DFT results

cubic HgReO3 (Pn-3, No. 201) by r2SCAN+rVV10 -> volume 13.8 Å³/atom
orthorhombic MoAu (Pmmn, No. 59) by PET-OMAD-S (machine-learned potential) -> volume 16.2 Å³/atom
FeAl2TiN4 (P3m1) by DFT-r2SCAN -> volume 10.3 Å³/atom
monoclinic Sr3Ge4Si2 (C2/m, No. 12) by DFT-r2SCAN -> volume 25.1 Å³/atom
cubic Y4PtIn (F-43m, No. 216) by DFT-r2SCAN -> volume 27.2 Å³/atom
Mg4RhCd2Ag (R-3m) by DFT-PBEsol -> volume 17.8 Å³/atom
orthorhombic CoGe2 (Cmce, No. 64), uniaxial strain ∥ [100]: -2% by DFT-PBEsol -> volume 13.9 Å³/atom
monoclinic Ag2In2Te3S (C2, No. 5) by r2SCAN+rVV10 -> volume 30.8 Å³/atom
Cu2AuSi (Pmmm) by DFT-r2SCAN -> volume 13.5 Å³/atom
In3Ga3As2Sb4 (Pmm2) by DFT-PBEsol -> volume 29.4 Å³/atom
triclinic K2AgS8O26 (P-1, No. 2) by DFT-r2SCAN -> volume 14.9 Å³/atom
monoclinic Ba6Te3SCl2 (C2/m, No. 12) by r2SCAN+rVV10 -> volume 37.1 Å³/atom
cubic TiCo2Pt (Fm-3m, No. 225) by DFT-r2SCAN -> volume 13.4 Å³/atom
trigonal Hf2TiW3C2 (P3m1, No. 156), +2.25% biaxial strain parallel to (0001) by DFT-r2SCAN -> volume 15.3 Å³/atom
cubic LiHfIrGe (F-43m, No. 216) by DFT-r2SCAN -> volume 15.1 Å³/atom
tetragonal V5RhIn2 (P-4m2, No. 115) by DFT-r2SCAN -> volume 15.0 Å³/atom
monoclinic C2H6Zn (P21/c, No. 14), pressurized to 4 GPa by HSE06+D3 -> volume 7.7 Å³/atom
trigonal NiCoMnMo4B7N7Se2S6Cl6 (P3, No. 143) by r2SCAN+rVV10 -> volume 16.4 Å³/atom
AlGeS3 (P-31m) by PET-MAD-S 1.6+D3(BJ) (machine-learned potential) -> volume 19.9 Å³/atom
monoclinic Ba8P4SO (C2/m, No. 12) by HISS+SOC -> volume 34.6 Å³/atom
orthorhombic RhCu3 (Cmmm, No. 65) by DFT-r2SCAN -> volume 12.2 Å³/atom
rhombohedral In4Al4NAs7 (R3m, No. 160) by PBE0 -> volume 23.8 Å³/atom
tetragonal Mg2SnSiN4 (I-42m, No. 121), pressurized to 2 GPa by DFT-PBEsol -> volume 11.9 Å³/atom
Y3Co2Si2 (Pbcm) by DFT-r2SCAN -> volume 18.9 Å³/atom
tetragonal TiAu4Zn3 (I41/amd, No. 141) by SG4 -> volume 15.6 Å³/atom
trigonal In3Al3P2Sb4 (P3m1, No. 156) by DFT-PBEsol -> volume 28.7 Å³/atom
Sr2MgPd2 (C2/m) by DFT-r2SCAN -> volume 26.3 Å³/atom
Li3BaHoO4 (Pc) by DFT-r2SCAN -> volume 13.6 Å³/atom
orthorhombic Pt2CuAl (Cmmm, No. 65) by DFT (LDA) -> volume 13.3 Å³/atom
cubic NiSi2 (Fm-3m, No. 225), -2.25% biaxial strain parallel to (110) by DFT-r2SCAN -> volume 12.7 Å³/atom; vs lab value: unstrained NiSi2 (Fm-3m): volume 13.17 Å³/atom (diffraction)
monoclinic Rb2K2AgAuP2 (Pm, No. 6), +1.5% biaxial strain parallel to (010) by DFT-HSE06 -> volume 30.7 Å³/atom
1T-VSeS (P3m1) by r2SCAN+rVV10 -> volume 19.1 Å³/atom